{"formula": "La2Ir2Ge", "sg": "C2/c", "xc": "r2SCAN meta-GGA", "remark": "metallic, and in good metals electrons carry most of the heat", "bulk-to-shear modulus ratio": 3.43, "P-wave velocity V_P [km s⁻¹]": 3.70, "transverse speed of sound [km s⁻¹]": 1.70, "average acoustic velocity [km s⁻¹]": 1.91, "T_D [K]": 203, "minimum lattice thermal conductivity [W/(m K)]": 0.50}
{"formula": "Au2Pt", "sg": "No. 139", "xc": "HSE06 hybrid DFT", "computed bandgap energy [eV]": 0.00}
{"formula": "NbSn2", "sg": "C2/m", "case": "no spin", "xc": "r2SCAN meta-GGA", "V/N [Å^3/atom]": 22.8, "lab value": "NbSn2 (Fddd): volume = 22.19 Å³/atom (diffraction)"}
{"formula": "VMoSe2Te2", "sg": "P3m1", "xc": "rev-vdW-DF2", "V/N [Å^3/atom]": 22.6}
{"formula": "TiAt2Br", "sg": "No. 38", "xc": "r2SCAN+rVV10 shifted to the HSE06 gap", "computed absorption onset relative to the band gap [eV]": 0.15, "direct-transition absorption onset at α = 10 × 10⁴ cm⁻¹ [eV]": 2.46, "direct absorption coefficient at 589 nm [per μm]": 1.9, "ideal solar cell efficiency for a 0.5 μm thick absorber with direct absorption only [%]": 25.3}
{"formula": "ZnHoCsSe3", "sg": "No. 63", "case": "for T = 600 K", "xc": "r2SCAN+rVV10", "median mean free path (MFP) of heat-conducting phonons [nm]": 6.9, "median speed of heat-carrying phonons [km s⁻¹]": 1.5, "median phonon lifetime (heat-carrying modes) [ps]": 4.8}
{"formula": "CaCrP2O8", "sg": "No. 12", "xc": "r2SCAN meta-GGA", "energy above hull (E_hull) [meV/atom]": 6, "E_coh [eV atom⁻¹]": 5.51, "density ρ [g/cc]": 3.34}
{"formula": "SnBiTlS3", "sg": "No. 11", "xc": "r2SCAN+rVV10", "hole effective mass along [010] [mₑ]": 0.27, "valence-band hole effective mass at an angle of 14° to a [mₑ]": 0.31, "hole effective mass at 14° from the c* axis [mₑ]": 1.2}
{"formula": "NiCu2Au", "sg": "P4/mmm", "xc": "r2SCAN meta-GGA", "interband part of Im ε(ω) at a photon energy of 0.5 eV": 46, "interband part of Im ε(ω) at a photon energy of 0.75 eV": 54, "interband part of Im ε(ω) at a photon energy of 1 eV": 41, "interband part of Im ε(ω) at a photon energy of 1.25 eV": 30, "interband part of Im ε(ω) at a photon energy of 1.5 eV": 24, "interband part of Im ε(ω) at a photon energy of 2 eV": 17}
{"formula": "MgK2GeSe4", "sg": "No. 121", "xc": "r2SCAN+rVV10", "E_form [eV atom⁻¹]": -1.14}
{"formula": "ScNaF4", "sg": "P4/mmm", "xc": "MS-PBEl", "computed bandgap energy [eV]": 5.72}
{"formula": "GaInZnTe4", "sg": "No. 82", "case": "negative charge carriers (e⁻)", "xc": "HSE06+SOC", "Seebeck coefficient (1e+18 cm⁻³ doping, 600 K) [μV K⁻¹]": -547, "Seebeck coefficient (1e+19 cm⁻³ doping, 600 K) [μV K⁻¹]": -351, "Seebeck coefficient (1e+20 cm⁻³ doping, 600 K) [μV K⁻¹]": -174, "Seebeck coefficient (1e+21 cm⁻³ doping, 600 K) [μV K⁻¹]": -71}
{"formula": "Ta5Mn4Pd", "sg": "P4/mmm", "xc": "r2SCAN meta-GGA", "Re(ε) at 633 nm": 12, "ε_2 at 633 nm": 29}
{"formula": "BiCmI6", "sg": "C2", "xc": "r2SCAN+rVV10", "energy above hull (E_hull) [meV/atom]": 9, "E_coh [eV atom⁻¹]": 2.94, "density ρ [g/cc]": 5.79, "total magnetization [μB per formula unit]": 7, "heat of formation with spin-orbit effects included [eV atom⁻¹]": -0.957}
{"formula": "BaHAsO4·H2O", "sg": "No. 61", "xc": "r2SCAN meta-GGA", "Ba 5p PDOS per atom integrated over occupied states": 5.9, "barycentre of the filled part of the Ba 5p band referenced to the valence band edge E_v [eV]": -9.71, "H 1s PDOS per atom integrated over occupied states": 0.4, "barycentre of the filled part of the H 1s band referenced to the valence band edge E_v [eV]": -6.28, "As 4s PDOS per atom integrated over occupied states": 0.5, "barycentre of the filled part of the As 4s band referenced to the valence band edge E_v [eV]": -7.78}
{"formula": "Pd5DyGe2", "sg": "No. 71", "xc": "DFT (PBEsol)", "computed bandgap energy [eV]": 0.00}
{"formula": "TlYbS2", "sg": "P63/mmc", "xc": "r2SCAN meta-GGA", "electron effective mass m* [mₑ]": 0.41}
{"formula": "BeCu4", "sg": "No. 11", "xc": "r2SCAN meta-GGA", "V/N [Å^3/atom]": 10.8}
{"formula": "Rh2Ni13", "sg": "No. 2", "xc": "r2SCAN meta-GGA", "nearest-neighbour spacing d(Ni–Ni) [angstrom]": 2.43, "distance between the nearest nickel and rhodium atoms [angstrom]": 2.49}
{"formula": "Sc3SiC", "sg": "No. 221", "case": "point defect C_{Si}^×, vs. pure elements, 35 atoms/cell", "xc": "DFT (PBEsol)", "E_form [eV]": 4.24}
{"formula": "Cd3SeS2", "sg": "No. 43", "xc": "r2SCAN+rVV10", "average QTAIM charge of Cd [e]": 0.89, "average QTAIM charge of Se [e]": -0.82, "average QTAIM charge of S [e]": -0.93}
{"formula": "NaBr(100) covered by hexagonal CdSe(10-10)", "xc": "r2SCAN+rVV10", "ideal work of separation [J/m^2]": 0.242, "shortest interatomic distance across the interface [angstrom]": 2.91, "interface dipole Δ [eV]": 0.770}
{"formula": "YPS", "sg": "Pnma", "case": "electrons", "xc": "r2SCAN+SOC", "remark": "The undoped crystal's own electrons and holes change the coefficient by 10 μV/K or more up to 10¹⁸ per cm³ at 600 K and up to 10¹⁹ at 900 K, and the second set's often at heavier doping and lower temperature too. Those values hang on the gap, and on giving electrons and holes the same relaxation time. r2SCAN usually makes a gap too narrow. HSE06 gives these bands a gap of 0.89 eV", "Seebeck coefficient (1e+18 cm⁻³ doping, 900 K) [μV K⁻¹]": -263, "Seebeck coefficient (1e+19 cm⁻³ doping, 900 K) [μV K⁻¹]": -298, "Seebeck coefficient (1e+20 cm⁻³ doping, 900 K) [μV K⁻¹]": -193, "Seebeck coefficient (1e+21 cm⁻³ doping, 900 K) [μV K⁻¹]": -70}
{"formula": "Ga2YLaSi2", "sg": "No. 164", "case": "cell parameters taken from LaYGa2Al2", "xc": "DFT (PBEsol)", "ab-plane electron-phonon resistivity at room temperature [μΩ cm]": 36.15, "phonon resistivity ρ_ph parallel to c at room temperature [μΩ cm]": 62.05, "λ_e-ph": 0.480, "mean free path l_e of conduction electrons at room temperature [nm]": 6.682}
{"formula": "AlBSb2", "sg": "No. 31", "xc": "r2SCAN meta-GGA", "density ρ [g/cc]": 4.998, "mean nearest-neighbor separation [angstrom]": 2.384, "lattice parameter a [angstrom]": 3.976, "b lattice parameter [angstrom]": 7.158, "lattice parameter c [angstrom]": 6.568, "average distance from the Sb site to its first coordination shell [angstrom]": 2.356}
{"formula": "MnMg6O8", "sg": "No. 225", "case": "for T = 600 K", "xc": "r2SCAN+U", "median mean free path (MFP) of heat-conducting phonons [nm]": 16, "median speed of heat-carrying phonons [km s⁻¹]": 5.2, "median phonon lifetime (heat-carrying modes) [ps]": 3.3}
{"formula": "BaS(100) covered by CuAl2(101)", "xc": "r2SCAN+rVV10", "remark": "this method failed a lab check: work of separation", "ideal work of separation [J/m^2]": 0.74}
{"formula": "Sn4IrLi", "sg": "No. 140", "xc": "r2SCAN+SOC", "remark": "The undoped crystal's own electrons and holes change the coefficient by 10 μV/K or more up to 10²¹ per cm³ at 300 K, up to 10²¹ at 600 K and up to 10²¹ at 900 K, and the second set's often at heavier doping and lower temperature too. Those values, of which some even have their sign reversed, hang on the overlap, and on giving electrons and holes the same relaxation time. HSE06 gives these bands no gap", "intrinsic Seebeck coefficient along the a axis at room temperature [μV K⁻¹]": -11, "intrinsic Seebeck coefficient along the a axis at 600 K [μV K⁻¹]": -18, "intrinsic Seebeck coefficient along the a axis at 900 K [μV K⁻¹]": -22, "intrinsic Seebeck coefficient along the c axis at room temperature [μV K⁻¹]": -26, "intrinsic Seebeck coefficient along the c axis at 600 K [μV K⁻¹]": -19, "intrinsic Seebeck coefficient along the c axis at 900 K [μV K⁻¹]": -10}
{"formula": "InNiCsCl6", "sg": "No. 149", "xc": "r2SCAN+U+rVV10", "energy above hull (E_hull) [meV/atom]": 42, "density ρ [g/cc]": 3.14}
{"formula": "TFE", "sg": "No. 14", "case": "under an applied pressure of 4 GPa", "xc": "r2SCAN+D3(BJ)", "V/N [Å^3/atom]": 10.0}
{"formula": "4H-SiC", "sg": "P63mc", "case": "B on Si's site next to C on Si's site", "xc": "r2SCAN meta-GGA", "minimum energy found with respect to the nearest pair for charge -1 and defect–defect distance 4.36 Å [eV]": -0.05}
{"formula": "Nb8CuNi3Al12", "sg": "R-3m", "xc": "BEEF-vdW", "E_form [eV atom⁻¹]": -0.49}